Calculations on cubic perovskite CdRbCl₃ with DFT-HSE06 yield a calculated lowest direct bandgap of 3.94 eV.
Calculations on monoclinic TiAl₂BeO₆ (P2₁, No. 4) with DFT-HSE06 yield a calculated lowest direct bandgap of 4.84 eV.
Calculations on moganite (SiO2) (C2/c) with DFT-HSE06 yield a calculated lowest direct bandgap of 7.96 eV. Experiment gives SiO2 (P42/mnm) an optical gap of 8.75 eV (single crystal, 290 K, optical absorption threshold).
With DFT-HSE06, we obtain for monoclinic NbLiO₃ (C2/m, No. 12) a calculated lowest direct bandgap of 4.35 eV. Measurements on NbLiO3 (R3c) find a smallest direct gap of 4.0 eV (single crystal, 298 K, direct transition).